Simulation summary

InAgSiTe4 (I-4)
functional: r2SCAN
r2SCAN high-frequency relative permittivity: 9.61

CuInCl4 (I-4)
functional: r2SCAN
r2SCAN high-frequency relative permittivity: 3.49

ZnCdGe2O6 (C2/c)
functional: r2SCAN
r2SCAN high-frequency relative permittivity: 3.77

monoclinic WZnO4
functional: r2SCAN
r2SCAN high-frequency relative permittivity: 4.94

RbGeH3 (P21/m)
functional: r2SCAN
r2SCAN high-frequency relative permittivity: 3.29

Zr4Li6S11 (P-1)
functional: r2SCAN
r2SCAN high-frequency relative permittivity: 7.42

defect chalcopyrite Ga2HgS4
functional: r2SCAN
r2SCAN high-frequency relative permittivity: 6.13

TlClO2 (Cmcm)
functional: r2SCAN
r2SCAN high-frequency relative permittivity: 3.81

Ag2HgSnS4 (I-4)
functional: r2SCAN
r2SCAN high-frequency relative permittivity: 8.42

PbLa2S4 (Cc)
functional: r2SCAN
r2SCAN high-frequency relative permittivity: 8.59

Ag2NaF3 (R-3m)
functional: r2SCAN
r2SCAN high-frequency relative permittivity: 3.25

MoCs2Se4 (Pnma)
functional: r2SCAN
r2SCAN high-frequency relative permittivity: 4.79

Te6BrCl2 (C2/m)
functional: r2SCAN
r2SCAN high-frequency relative permittivity: 12.65

ε-InSe
functional: r2SCAN
r2SCAN high-frequency relative permittivity: 7.23
experimental value: InSe (layered, R3m): electronic permittivity = 7 (along c, reflectivity)

CsGaCl4 (I41/a)
functional: r2SCAN
r2SCAN high-frequency relative permittivity: 2.49

Hg2BaF6 (P-6)
functional: r2SCAN
r2SCAN high-frequency relative permittivity: 3.29